Sc2Cl2I3Br (P1); HSE06+D3; mean nearest-neighbour (NN) distance of bromine for a coordination number of 2 2.659 Å
Sc2Pd3Zn (P-3m1); r²SCAN; resistivity–mean free path product along the worst axis 13.6 ×10⁻¹⁶ Ω m²
C7H15B10N (P-1); r2SCAN+rVV10; hull distance 202 meV/atom; cohesive energy 4.83 eV atom⁻¹; D_calc 1.27 g/cm³
wurtz-stannite AgCd₂GaS₄ (010)/tetragonal AgAuF₄ (112) interface; r2SCAN+rVV10; interface separation energy 0.91 J m⁻²; shortest nearest-neighbour distance across the interface 2.40 Å; interface dipole barrier -0.40 eV
orthorhombic Fe₄MgO₅ (C222₁); r2SCAN+U; shear modulus 33 GPa; E 91 GPa
tetragonal AgIn₄Y₅ (P4/mmm); r²SCAN; bulk modulus B 63 GPa
Mg8CuAu2 (Immm); r²SCAN; ΔEf -0.28 eV atom⁻¹
triclinic Lu₂O₁₆Rb₂Te₆ (P-1); r²SCAN; hull distance 0.0 meV/atom; cohesive energy 4.46 eV atom⁻¹; D_calc 5.33 g/cm³; E_form (SOC) -1.782 eV atom⁻¹
tetragonal B₂C₂Er (P4/mbm); r2SCAN + SOC (remark: The undoped crystal's own electrons and holes change the coefficient by 10 μV/K or more up to 10²¹ per cm³ at 300 K, up to 10²¹ at 600 K and up to 10²¹ at 900 K, and the second set's often at heavier doping and lower temperature too. Those values, of which some even have their sign reversed, hang on the overlap, and on giving electrons and holes the same relaxation time. r2SCAN can close a real gap. In the DFT code and without spin-orbit coupling, HSE06 gives these bands no gap); intrinsic electron or hole concentration at room temperature 3.5e+21 per cm³; intrinsic electron or hole concentration at 600 K 3.6e+21 per cm³; intrinsic electron or hole concentration at 900 K 3.6e+21 per cm³
trigonal Al₃PtTi₂ (P3m1); HSE06; electronic DOS in a window of about ±0.2 eV centered on the Fermi energy 0.326 states/eV per atom
tetragonal ScSn₂ (I4₁/amd); r²SCAN; intrinsic resistivity at 300 K 31.0 μΩ-cm
monoclinic GaAsO₄ (gallium orthoarsenate) (P2₁/c); rSCAN; volume 9.5 Å³ per atom [lab value: GaAsO4 (P3121): volume 13.63 Å³/atom (293 K, diffraction)]
cubic NbV₂W (Fm-3m); r²SCAN; partial DOS of Nb 4d states at EF per eV and Nb atom 0.97; partial DOS of V 3d states at EF per eV and V atom 1.35; partial DOS of W 5d states at EF per eV and W atom 0.68
Sc₅Sn₃ contact to diamond (110); r²SCAN; γ_int 3.41 J m⁻²
orthorhombic Cu₅PtY₆ (Cmmm); r²SCAN; yttrium 4d occupation number per atom 2.2; centroid of the occupied Y 4d PDOS (EF = 0) -2.12 eV; platinum 5d occupation number per atom 9.0; centroid of the occupied Pt 5d PDOS (EF = 0) -3.65 eV; copper 3d occupation number per atom 9.7; centroid of the occupied Cu 3d PDOS (EF = 0) -3.10 eV
monoclinic Cr₄P₃ (C2/m); r²SCAN; resistivity–mean free path product along the worst axis 47.2 ×10⁻¹⁶ Ω m²
Na2MoO2S2 (C2/c); PBEsol (remark: doubtful: it relaxed to a cell whose proportions differ from the given one's by over 8%); electron effective mass m* 1.06 m₀
AlPdAu6 (I4/mmm); PET-OMat-S (machine-learned potential); lowest optical-branch frequency at the BZ center (negative for an imaginary mode) 41.46 1/cm
zircon-type yttrium vanadate; r²SCAN; lattice constant a 7.130 Å; cell length c 6.296 Å; D_calc 4.229 g/cm³; average nearest-neighbor distance ⟨dNN⟩ 1.810 Å [lab value: a = 7.12, c = 6.29 Å (zircon), density 4.25 g/cm³ (zircon, calculated from X-ray cell)]
LuRu2Si2 (I4/mmm); r²SCAN; partial DOS of Lu 5d states at EF per eV and Lu atom 0.55; partial DOS of Lu 4f states at EF per eV and Lu atom 0.002; partial DOS of Ru 4d states at EF per eV and Ru atom 0.51; partial DOS of Si 3p states at EF per eV and Si atom 0.17
monoclinic Se₄SnSr₂ (P2₁/c); r2SCAN+rVV10; electron effective mass for density of states calculations 0.32 m₀; effective density of states at the conduction band edge at room temperature 4.6e+18 per cm³; energy separation to the next conduction band 0.10 eV; effective hole mass 1.9 m₀; hole DOS effective mass 1.5 m₀; Nv at room temperature 4.8e+19 per cm³
tetragonal BeC₄V₄ (I4/m), (130) face; PBEsol; E_vac − EF 4.34 eV
frohbergite (iron ditelluride); r2SCAN + SOC (remark: The undoped crystal's own electrons and holes change the coefficient by 10 μV/K or more up to 10¹⁹ per cm³ at 600 K and up to 10²⁰ at 900 K, and the second set's often at heavier doping and lower temperature too. Those values hang on the gap, and on giving electrons and holes the same relaxation time. r2SCAN usually makes a gap too narrow); 300 K conductivity-to-relaxation-time ratio (undoped) 0.00099 ×10¹⁸ per Ω m s; 600 K conductivity-to-relaxation-time ratio (undoped) 0.15 ×10¹⁸ per Ω m s; 900 K conductivity-to-relaxation-time ratio (undoped) 1.1 ×10¹⁸ per Ω m s
rhombohedral Ru₄SbZr₃ (R-3m), (0001) face, outermost layer Ru, subsurface Zr; r²SCAN; E_vac − EF 3.91 eV
monoclinic CdGaO₅Ta (C2/c); HSE06; calculated Eg 4.14 eV
scheelite-type sodium lanthanum double tungstate (I-4); r²SCAN; bulk modulus B 72 GPa
trigonal As₂Li₃Y (P-3m1); r2SCAN+SOC; directional harmonic mean hole mass ⟨1/mh*⟩⁻¹ 0.274 m₀
CaZn12 (I4/mmm); r²SCAN; first-neighbor distance r(Zn–Zn) 2.55 Å; distance between the nearest calcium and zinc atoms 3.14 Å
tetragonal Cr₅Ta₄V (P4/mmm); PBEsol; lowest optical-branch frequency at the BZ center (negative for an imaginary mode) 36.15 1/cm
orthorhombic F₅PuRb₂ (Pnma); r2SCAN+U; rubidium 4p occupation number per atom 6.0; occupied Rb 4p band centre relative to the VBM -10.76 eV; plutonium 6d occupation number per atom 0.9; occupied Pu 6d band centre relative to the VBM -5.71 eV; plutonium 5f occupation number per atom 5.2; occupied Pu 5f band centre relative to the VBM -0.46 eV
La8In2Al (C2/m); r²SCAN; average QTAIM charge of La 0.69 e; average QTAIM charge of In -1.84 e; average QTAIM charge of Al -1.81 e
orthorhombic K₂O₄PTl (Imm2); PBEsol; E_onset (α = 10 μm⁻¹) 4.052 eV; reflectance at 589 nm 10.09 %; index of refraction at 589 nm 1.931; k at 589 nm 0.000; index of refraction at 193 nm 1.754; k at 193 nm 1.241